Computed values

compound; space group; case; functional; remark; result; observed
Ca3Cu3(AsO4)4; P2_1/c; -; r²SCAN; -; mean atomic volume 13 Å³/atom; volume = 12.87 Å³/atom (diffraction)
potassium tetrachlorochromate(II); P4/mmm; -; HSE; -; largest unsigned sphere-projected magnetic moment among chromium sites 3.37 Bohr magnetons; -
AgScS2; R3m; -; r2SCANh; -; mean atomic volume 21 Å³/atom; -
In0.5Y1.5O3; Ia-3; chemically disordered alloy; r²SCAN; -; ΔHf -3.3 eV/atom; -
Cu2CdGeSe3S; Cm; holes; r2SCAN + spin-orbit coupling; The undoped crystal's own electrons and holes change the coefficient by 10 μV/K or more up to 10¹⁹ per cm³ at 600 K and up to 10²⁰ at 900 K, and the second set's often at heavier doping and lower temperature too. Those values, of which some even have their sign reversed, hang on the gap, and on giving electrons and holes the same relaxation time. r2SCAN usually makes a gap too narrow. HSE06 gives these bands a gap of 0.97 eV; "Seebeck coefficient α for a doping density of 1e+18/cm³ at 600 K -73 uV/K; Seebeck coefficient α for a doping density of 1e+19/cm³ at 600 K 404 uV/K; Seebeck coefficient α for a doping density of 1e+20/cm³ at 600 K 280 uV/K; Seebeck coefficient α for a doping density of 1e+21/cm³ at 600 K 124 uV/K"; -
rock-salt NbN(100)/tetragonal CuAl2(101) stack, lattice match 2; -; -; r2SCAN+rVV10; -; "work of separation 1.74 J/m2; minimum atom–atom distance between film and substrate 1.94 Å; work function of NbN minus that of CuAl2 -1.59 eV"; -
CuIn2AsTe2; I-4m2; -; GGA-PBEsol; -; mean atomic volume 29 Å³/atom; -
ZrCrAl; Imma; -; r²SCAN; -; "number of electrons in occupied 4d states per Zr atom 3.1; zirconium 4d band centre (filled states only, Fermi level at zero) -1.65 eV; number of electrons in occupied 3d states per Cr atom 5.0; chromium 3d band centre (filled states only, Fermi level at zero) -2.15 eV; number of electrons in occupied 3p states per Al atom 2.5; aluminum 3p band centre (filled states only, Fermi level at zero) -2.82 eV"; -
Co5Ni3; Im-3m; -; r²SCAN; -; "maximum local magnetic moment 2.08 Bohr magnetons; saturation magnetic polarisation Js 1.58 T; magnitude of the spin polarization at the Fermi level 72 %; energy change from FM to the most stable non-FM ordering 104 meV per magnetic atom"; -
Ag2Ga2TeS3; C2; -; r²SCAN; -; "Bader partial charge averaged over Ag sites 0.38 e; Bader partial charge averaged over Ga sites 1.17 e; Bader partial charge averaged over Te sites -0.46 e; Bader partial charge averaged over S sites -0.89 e"; -
LaCuTe; P-6m2; -; rev-vdW-DF2; -; density of states within about 0.2 eV of the Fermi energy 0.207 states/eV per atom; -
KBS4O12Cl4; Cc; -; r²SCAN; -; "NLO coefficient d_powder 0.22 pm/V; maximum SHG coefficient d for parallel pump and harmonic polarizations 0.35 pm/V; Miller's ratio 0.127 pm/V"; -
Au8ZnSn2; C2/m; -; r²SCAN; -; "Bader partial charge averaged over Au sites -0.29 e; Bader partial charge averaged over Zn sites 0.69 e; Bader partial charge averaged over Sn sites 0.83 e"; -
NaCuIn2Se4; I-42m; -; GGA-PBEsol; -; ΔHf -0.6 eV/atom; -
In9Ga2Sn; Pmmm; neutral In vacancy (V_In) (site 6 of 6), 24-atom supercell, elemental reference states; DFT-LDA; doubtful: it includes the strain energy of another functional's geometry; formation energy 0.5 eV; -
Bi3SbSe3; P2_1/m; (001) facet, SbSe termination above 2 Bi; r2SCAN+rVV10; -; theoretical band gap at the surface 0.35 eV; -